How well do first-principles methods describe chalcopyrite-type ZnGeP2?

Electronic dielectric constant: calculated: HSE06, on the structure from r2SCAN+rVV10 9.63; HLE16 9.016; r²SCAN 10.56; r2SCAN with independent particles and G0W0's gap, on the r2SCAN structure 9.84; GGA-PBEsol 12.3; r2SCAN shifted to the HSE06 gap 9.96; r2SCAN with independent particles and HSE06's gap 9.91; PBE0 9.43; GGA-PBE 12.3; HSE 9.63; r2SCAN with independent particles and r2SCAN's gap, on the r2SCAN structure 10.8; LDA 12.3; r2SCAN+D3 10.5; revPBE 12.1 | lab: 10.07 (chalcopyrite)
Debye temperature: calculated: CHGNet 0.3.0 (machine-learned potential) 184.3 K; PET-OMat-S (machine-learned potential) 424.1 K; HSE 437.5 K; LDA 441.6 K; PET-OMAD-S (machine-learned potential) 409 K; r2SCAN, from the elastic constants 439 K; r²SCAN 443.4 K; HSE12s 441.5 K; GGA-PBEsol 426.7 K; revPBE+D3(BJ) 432.8 K; MACE-MPA-0 (machine-learned potential) 351.1 K; GGA-PBE 418.8 K; optB88-vdW 392 K | lab: 428 K (tetragonal, single crystal); 420 K (chalcopyrite)
Density: calculated: LDA 4.322 g/cm³; HSEsol 4.24 g/cm³; r²SCAN 4.17 g/cm³; GGA-PBE 4.049 g/cm³; r2SCAN+rVV10 4.21 g/cm³; GGA-PBEsol 4.213 g/cm³; HSE06+D3 4.28 g/cm³; HSE 4.13 g/cm³; r2SCANh 4.18 g/cm³ | lab: 4.17 g/cm³ (chalcopyrite)
Lattice thermal conductivity at 300 K: calculated: Boltzmann equation in the hybrid HSE06, by the Boltzmann equation in HSE06 40.76 W/(m K); Boltzmann equation in PET-MAD, on a structure that the potential relaxed and DFT didn't, by the Boltzmann equation in a learned potential 39.69 W/(m K); Boltzmann equation in the hybrid HSE06+D3, by the Boltzmann equation in HSE06 48.74 W/(m K); Boltzmann equation in the hybrid HSE06 40.7 W/(m K); Boltzmann equation in r2SCAN 41.47 W/(m K); r²SCAN 42 W/(m K); Boltzmann equation in PBEsol 40.63 W/(m K); PET-OMAD-S (machine-learned potential) 40.66 W/(m K); GGA-PBEsol 39.9 W/(m K); Boltzmann equation in r2SCAN+rVV10 43.54 W/(m K); Slack's formula on r2SCAN's elastic constants 15.5 W/(m K) | lab: 36 W/(m K) (thermal conductivity, chalcopyrite, single crystal); 0.35 W/(cm K), or 35 W/(m K) (thermal conductivity, chalcopyrite, single crystal)
Lattice constant c: calculated: MS2 10.7 Å; HSE 10.74 Å; r²SCAN 10.73 Å; BEEF-vdW 10.87 Å; PBE0 10.72 Å; r2SCAN+D3 10.68 Å; rev-vdW-DF2 10.79 Å; r2SCAN0 10.67 Å; LAK 10.86 Å; LDA 10.63 Å; GGA-PBEsol 10.71 Å; RPBE 10.94 Å; OFR2 10.7 Å; GGA-PBE 10.84 Å | lab: 10.771 Å (chalcopyrite); 10.75 Å (CuFeS2 type); 10.708 Å (chalcopyrite, single crystal); 10.76 Å (chalcopyrite)
Lattice constant a: calculated: rVV10 5.525 Å; MS2 5.433 Å; PBE0 5.47 Å; BLYP 5.601 Å; rev-vdW-DF2 5.472 Å; GGA-PBE 5.5 Å; r²SCAN 5.447 Å; GGA-PBEsol 5.426 Å; revPBE+D3 5.401 Å; HSE 5.474 Å; LDA 5.375 Å; r2SCANh 5.446 Å; r2SCAN+D3 5.419 Å; r2SCAN-L 5.457 Å | lab: 5.465 Å (chalcopyrite, 298 K)
Heat capacity at 300 K: calculated: PET-OMAD-S (machine-learned potential) 87.92 J/(K mol ZnGeP2); a learned potential, quasi-harmonic to first order, at constant pressure, without any electrons' part, on a structure that the potential relaxed and DFT didn't 87.2 J/(K mol ZnGeP2); GGA-PBEsol 87.88 J/(K mol ZnGeP2); r²SCAN 88 J/(K mol ZnGeP2); r2SCAN, quasi-harmonic to first order, at constant pressure, with the electrons' part, if any 88 J/(K mol ZnGeP2) | lab: 92.8 J/(mol K) (heat capacity, single crystal)
Formation energy: calculated: OFR2 -0.253 eV/atom; r2SCAN+D3(BJ) -0.282 eV/atom; r2SCAN+rVV10 -0.28 eV/atom; BLYP -0.254 eV/atom; mBEEF -0.247 eV/atom; vdW-DF3-opt2 -0.216 eV/atom; GGA-PBE -0.233 eV/atom; r2SCANh -0.302 eV/atom; r²SCAN -0.289 eV/atom; LDA -0.229 eV/atom; GGA-PBEsol -0.214 eV/atom; r2SCAN0 -0.318 eV/atom; HSE -0.281 eV/atom; PBE0 -0.287 eV/atom | lab: -96.7 kJ/mol, or -0.251 eV/atom (formation enthalpy)
Melting point: calculated: GGA-PBEsol 1032 K | lab: 1295 K; 1025 °C, or 1298 K (chalcopyrite); 1027 °C, or 1300 K (chalcopyrite)
Band gap: calculated: TASK, on the r2SCAN structure 1.81 eV; LDA 1.09 eV; GW (G₀W₀@r2SCAN) 1.94 eV; r²SCAN 1.43 eV; GGA-PBEsol 1.07 eV; BLYP 0.58 eV; PBEsol+U 1.19 eV; BEEF-vdW 1.17 eV; GAM 1.61 eV; evGW@r2SCAN 2.07 eV; r2SCAN+D3(BJ) 1.41 eV; GGA-PBE 1.14 eV; HSE 1.91 eV; mBJ 1.88 eV | lab: 2.2 eV (chalcopyrite, 0 K, direct); 2.0 eV (single crystal, absorption edge and electroreflectance); 2.05 eV (experimental pseudodirect gap quoted from Landolt-Börnstein)